Simulation summary

Q: What does PBE+D3(BJ) give for a freestanding sheet of Bi2Te3-type In2Te3 (2 layers)?
A: The cleavage energy is 0.54 J m-2.

Q: What does MACE-MPA-0 (machine-learned potential) give for MoNbCSi in P3m1?
A: The ΔHf is -0.21 eV/atom.

Task: estimate the DFT-r2SCAN result for ReW3B4 in Pmm2.
Answer: B0 360 GPa

Task: estimate the DFT-r2SCAN result for WBO4 in I41/a.
Answer: ΔHf -2.08 eV/atom

Task: estimate the rev-vdW-DF2 result for GaCl in Cmcm.
Answer: net magnetic moment μ 0.00 μ_B/atom

Q: What does r2SCAN give for Nb-doped MoS2 (10^20.3 cm⁻³) grown at 700 °C with an anion share of 0.85?
A: The log10 of the p-type carrier density in 1/cm³ is 20.30, the acceptor energy level is 0.0980 eV and the supersaturation (μ − μ_sat) is -0.178 eV.

Q: What does r2SCAN+D4 give for YOCl in R-3m?
A: The V/N is 19.4 Å³/atom.
In the lab, YOCl (P4/nmm) shows a volume of 16.75 Å³/atom (diffraction).

Task: estimate the DFT-r2SCAN result for NiTa5H4 in P-4m2.
Answer: mass density 14.43 g/cm³, energy above the convex hull of competing phases 124 meV atom⁻¹, cohesive energy (E_coh) 5.48 eV/atom and D(EF) 0.50 per eV per atom

Task: estimate the r2SCAN+U result for Ga2Ni2O5 in C2/m.
Answer: ΔHf -1.75 eV/atom

Q: What does LDA (VWN) give for zinc-blende InP?
A: The computed min. direct gap is 0.430 eV.
Experimentally, InP (F-43m) has a band gap of 1.3 eV (sphalerite).

Q: What does DFT-r2SCAN give for NiHfP in Pnma?
A: The mass density is 10.84 g/cm³, the energy above the convex hull of competing phases is 47 meV atom⁻¹, the cohesive energy (E_coh) is 5.91 eV/atom and the D(EF) is 0.44 per eV per atom.

Q: What does DFT-r2SCAN give for Ti2SrBaO6 in R3m?
A: The mass density is 5.54 g/cm³, the energy above the convex hull of competing phases is 8 meV atom⁻¹ and the cohesive energy (E_coh) is 6.45 eV/atom.

Q: What does PET-OMAD-S (machine-learned potential) give for ScPb3S4 in Pm-3m?
A: The Debye temperature ΘD from the average sound velocity is 221.1 K.

Q: What does DFT-r2SCAN give for Heusler AlZrPd2 in Fm-3m?
A: The mass density is 8.30 g/cm³, the cohesive energy (E_coh) is 5.20 eV/atom and the D(EF) is 0.64 per eV per atom.

Q: What does DFT-HSE06 give for CsAuOF2 in P21/m?
A: The net magnetic moment μ is 0.00 μ_B/atom.

Q: What does G0W0 with spin-orbit coupling give for NaCl-type CaTe?
A: The computed VBM–CBM gap is 2.91 eV.
As measured, it has an optical gap of 4.1 eV.

Task: estimate the DFT-r2SCAN result for K3CaP2O8 in C2/m (remark: the magnetic order is undecided).
Answer: largest site-resolved magnetic moment 0.31 μ_B, net magnetization 0.06 T and energy by which FM order is favored over the best competing order 0.0 meV per magnetic atom

Q: What does DFT-PBEsol give for CuAu-ordered InGaP2 in P-4m2?
A: The elastic constant C33 is 113.2 GPa, the elastic constant C44 is 52.25 GPa, the isotropic Poisson ratio (VRH) is 0.270, the HV (empirical estimate) is 6.108 GPa, the polycrystalline longitudinal sound velocity is 5.331 km s⁻¹ and the transverse wave speed cT in a polycrystalline solid is 2.991 km s⁻¹.

Q: What does DFT-PBEsol give for K5Na3O4 in P-43m?
A: The one-third of the trace of the high-frequency dielectric tensor is 3.275, the static refractive index n(0) averaged over directions is 1.810 and the signed birefringence (nε − nω) is 0.000.

Task: estimate the DFT-r2SCAN result for shandite-type Ni3Sn2S2 in R-3m (at 5 GPa).
Answer: V/N 15.4 Å³/atom
As measured, Ni3Sn2S2 (R-3m) at ambient pressure has a volume of 16.25 Å³/atom (diffraction).

Q: What does DFT-r2SCAN give for VPdTe in I-4m2?
A: The largest site-resolved magnetic moment is 2.55 μ_B, the net magnetization is 0.00 T, the absolute value of the spin polarization at EF is 0.0 % and the energy by which FM order is favored over the best competing order is -42 meV per magnetic atom.

Q: What does GW (G₀W₀@PBE) give for B3 BeTe (at 1 GPa)?
A: The computed min. direct gap is 4.702 eV.
In experiments on BeTe (zinc blende, F-43m) at ambient pressure, the smallest direct gap is 4.1 eV (300 K, optical reflection).

Q: What does r2SCAN+rVV10 give for PdRbPS4 in I4/mcm?
A: The V/N is 28.7 Å³/atom.

Task: estimate the r2SCAN+rVV10 result for TlKI2 in P4/mmm.
Answer: V/N 37.3 Å³/atom